bismuth tellurium iodide in P3m1 by r2SCAN -> formation energy -0.43 eV/atom [observed: formation enthalpy -82.58 kJ/mol (298 K, EMF data of Aliev and Babanly 2008)]
tetragonal PrOBr(001)/cubic Ge(110), lattice match 4 by r²SCAN+rVV10 -> work of separation 0.255 J/m², shortest distance across 3.04 Å, interface dipole 0.0430 eV